Computed values

crystal	functional	remark	mean linear thermal expansion coefficient at 300 K [10⁻⁶/K]	mean Grüneisen parameter at 300 K	heat capacity at constant pressure at 300 K [J/(mol K)]	entropy at 298.15 K [J/(mol K)]	experimental value
rock-salt NaH	DFT-PBEsol	doubtful	34.89	1.222	35.60	38.08	linear thermal expansion coefficient 64 10⁻⁶/K (300 to 673 K), heat capacity 36.39 J/(mol K) (298 K), standard entropy 40 J/(mol K) (298.15 K, evaluated compilation)